Q: What does r2SCAN give for HfTi3Al3 (space group P6_3/m)?
A: The volume per atom is 17.0 Å³/atom.

Q: What does r2SCAN give for L12 TiIr3 (space group Pm-3m) (under 2 GPa)?
A: The volume per atom is 14.2 Å³/atom.
Experiment gives TiIr3 (Pm-3m) at ambient pressure a volume of 14.21 Å³/atom (diffraction).

Q: What does PBEsol give for TaTi2Si3C6 (space group P3m1)?
A: The volume per atom is 11.7 Å³/atom.

Q: What does r2SCAN give for IrPd2In4 (space group I4/mmm)?
A: The volume per atom is 19.2 Å³/atom.

Q: What does r2SCAN+rVV10 give for C16H36Ag2N4O5 (space group C2)?
A: The volume per atom is 8.5 Å³/atom.

Q: What does r2SCAN give for Y2AuZn (space group P4/mmm)?
A: The volume per atom is 22.8 Å³/atom.

Task: estimate the r2SCAN result for Sc4CoZn3 (space group P4/mmm).
Answer: volume per atom 17.8 Å³/atom

Q: What does HSE06 give for Co5B2 (space group C2/c) (remark: doubtful)?
A: The volume per atom is 9.9 Å³/atom.

Task: estimate the r2SCAN+rVV10 result for MnAl2Te4 (space group I-42m).
Answer: volume per atom 31.2 Å³/atom

Task: estimate the HSE06+D3 result for yellow-phase RbSnI3 (space group Pnma).
Answer: volume per atom 39.6 Å³/atom
Experiment gives it a volume of 41.84 Å³/atom (diffraction).

Task: estimate the optPBE-vdW result for Ag2CdSnSe2Te2 (space group C2).
Answer: volume per atom 32.2 Å³/atom

Q: What does r2SCAN give for Ta2WTiC2 (space group Pm)?
A: The volume per atom is 13.2 Å³/atom.

Task: estimate the r2SCAN result for Y2AsO (space group Pmmn).
Answer: volume per atom 21.0 Å³/atom

Q: What does r2SCAN give for Hg2OTe (space group I-42d)?
A: The volume per atom is 24.9 Å³/atom.

Task: estimate the r2SCAN result for Mn4ZnInN2 (space group P-6m2).
Answer: volume per atom 13.3 Å³/atom

Task: estimate the r2SCAN+rVV10 result for LiTlThCl6 (space group P-31c).
Answer: volume per atom 30.3 Å³/atom

Q: What does r2SCAN+rVV10 give for CsCu2F6 (space group I41/amd)?
A: The volume per atom is 14.5 Å³/atom.

Task: estimate the r2SCAN+SOC result for ZrNbTi2Si4 (space group Pm).
Answer: volume per atom 15.7 Å³/atom

Q: What does r2SCAN+SOC give for body-centered cubic tantalum (biaxially strained by -1% in the (111) plane)?
A: The volume per atom is 17.9 Å³/atom.
In experiments on unstrained Ta (Im-3m), the volume is 18.01 Å³/atom (diffraction).

Q: What does LDA give for galena (lead sulfide) (space group Fm-3m) (uniaxially strained by +0.5% along [110])?
A: The volume per atom is 25.1 Å³/atom.
As measured, unstrained PbS (Fm-3m) has a volume of 25.91 Å³/atom (150 K, diffraction).

Task: estimate the PET-MAD-S 1.6 (machine-learned potential) result for InAlPAs (space group R3m) (biaxially strained by +0.5% in the (0001) plane).
Answer: volume per atom 24.5 Å³/atom

Task: estimate the LDA result for Mg5S4Te (space group I-4).
Answer: volume per atom 24.2 Å³/atom

Q: What does PBEsol give for KNaC2 (space group Pmmn)?
A: The volume per atom is 19.6 Å³/atom.

Task: estimate the r2SCAN result for Ru3Rh (space group Pmm2).
Answer: volume per atom 13.6 Å³/atom

Task: estimate the BEEF-vdW result for Ti2Co (space group I4/mcm).
Answer: volume per atom 14.9 Å³/atom
As measured, Ti2Co (Fd-3m) has a volume of 12.70 Å³/atom (diffraction).

Q: What does PET-OMAD-S (machine-learned potential) give for HfWCSi (space group R3m) (under 20 GPa) (remark: doubtful: it relaxed to a cell whose proportions differ from the given one's by over 8%)?
A: The volume per atom is 12.8 Å³/atom.

Q: What does r2SCAN+rVV10 give for La2InGaSe5 (space group Cmc2_1)?
A: The volume per atom is 28.1 Å³/atom.

Q: What does PET-OMat-S+D3(BJ) (machine-learned potential) give for trigonal selenium (space group P3_121) (biaxially strained by -3% in the (10-10) plane)?
A: The volume per atom is 24.7 Å³/atom.
Experiment gives unstrained Se (P3221) a volume of 27.10 Å³/atom (diffraction).

Q: What does r2SCAN+D3(BJ) give for C8H4As2 (space group P2_1/c)?
A: The volume per atom is 14.8 Å³/atom.

Q: What does vdW-DF-cx give for 1T-HfSe2 (space group P-3m1)?
A: The volume per atom is 24.4 Å³/atom.

Q: What does r2SCAN+rVV10 give for Nb4WSe10 (space group Cmcm)?
A: The volume per atom is 21.8 Å³/atom.

Q: What does r2SCAN give for Mn3PdN antiperovskite?
A: The volume per atom is 12.6 Å³/atom.
In the lab, it shows a volume of 12.60 Å³/atom (diffraction).